## KScNb2O6 (I-42m)
GGA-PBEsol results
mean atomic volume: 11.9 Å³/atom

## cadmium tetraphosphide (P21/c, No. 14)
GGA-PBEsol results
mean atomic volume: 20.1 Å³/atom
measured: volume 20.67 Å³/atom (diffraction)